According to DFT-r2SCAN, Ba2NiRuTe6 in P-1 has a volume per atom of 32.1 Å³/atom. When GeS (Pnma) is measured, the volume is 20.48 Å³/atom (diffraction). According to r²SCAN+rVV10, GeS in Pmma has a volume per atom of 26.3 Å³/atom. According to r²SCAN+rVV10, BaSiSr in F-43m has a volume per atom of 39.6 Å³/atom. Experiment gives AuEr (Pm-3m) a volume of 21.94 Å³/atom (diffraction). According to DFT-r2SCAN, CsCl-type AuEr has a volume per atom of 22.1 Å³/atom. According to mBEEF, HfN2O4TiY2 in C2 has a volume per atom of 12.2 Å³/atom. According to DFT-PBEsol, Ga4In3P3Sb4 in R3m (at 6 GPa) has a volume per atom of 24.9 Å³/atom. At the DFT-r2SCAN level, Al3PdTi12 in P4/mmm shows a volume per atom of 16.5 Å³/atom. At the DFT-r2SCAN level, Si6V5W5 in Amm2 shows a volume per atom of 13.4 Å³/atom. When BO3Ti (R-3c) is measured, the volume is 9.42 Å³/atom (diffraction). According to DFT-r2SCAN, calcite-type BO3Ti has a volume per atom of 9.4 Å³/atom. According to DFT-PBEsol, CuW2 in P63/mmc has a volume per atom of 14.3 Å³/atom. According to rev-vdW-DF2, Bi4PoSeTe4 in C2/m has a volume per atom of 34.3 Å³/atom. According to DFT-r2SCAN, CHf2N in C2/m (at 1.5 GPa) has a volume per atom of 11.9 Å³/atom. At the DFT-PBEsol level, NiRu2Si2Sn in P4/mmm shows a volume per atom of 13.4 Å³/atom. At the DFT-r2SCAN level, Sr3InGaSi2 in Imm2 shows a volume per atom of 28.5 Å³/atom. According to DFT-PBEsol, GeMn3Si2Ti3 in P-62m has a volume per atom of 12.9 Å³/atom. According to DFT-r2SCAN, AuIn4Rh5 in P4/mmm has a volume per atom of 16.3 Å³/atom. Experiment gives PoY (Fm-3m) a volume of 30.53 Å³/atom (diffraction). At the DFT-HSE06 level, PoY in Fm-3m shows a volume per atom of 31.4 Å³/atom. At the DFT-PBEsol level, BePb3STe3 in R3m shows a volume per atom of 33.0 Å³/atom. At the DFT-PBEsol level, Hf3ZrO8 in I-42m (-2% biaxial strain in the (001) plane) shows a volume per atom of 10.7 Å³/atom. At the r²SCAN+rVV10 level, BaLa2Se4 in Pnma shows a volume per atom of 30.9 Å³/atom. At the DFT-r2SCAN level, Na3Np2S6Y in C2/m shows a volume per atom of 23.6 Å³/atom. According to DFT-PBEsol, Al3As7Ga4 in R3 has a volume per atom of 22.8 Å³/atom. According to PET-MAD-S 1.6 (machine-learned potential), CGe4Si7 in P3m1 ((0001) biaxial strain, ε = -0.75%) has a volume per atom of 19.1 Å³/atom. At the DFT-r2SCAN level, Rh4Ga2Al3 in I4/mmm shows a volume per atom of 13.6 Å³/atom. At the DFT-r2SCAN level, Al5La4Ni2 in P2/m shows a volume per atom of 23.8 Å³/atom. According to r²SCAN+rVV10, BBiCrPTe6 in P21 has a volume per atom of 27.3 Å³/atom. At the DFT-r2SCAN level, La3IrO7 in Cmcm shows a volume per atom of 14.5 Å³/atom. Measurements on CrO4Rb2 (Pnma) find a volume of 18.45 Å³/atom (293 K, diffraction). According to DFT-r2SCAN, CrO4Rb2 in Pnma has a volume per atom of 18.5 Å³/atom. According to DFT-r2SCAN, Al4Fe8Y in I4/mmm has a volume per atom of 14.0 Å³/atom. According to r²SCAN+rVV10, C9H9ClCuN5 in P-1 has a volume per atom of 10.1 Å³/atom. According to DFT-HSE06, Cs2Nb2SSe4Te in P1 has a volume per atom of 35.6 Å³/atom. At the DFT-r2SCAN level, AgAl2O4 in P21/m shows a volume per atom of 10.8 Å³/atom.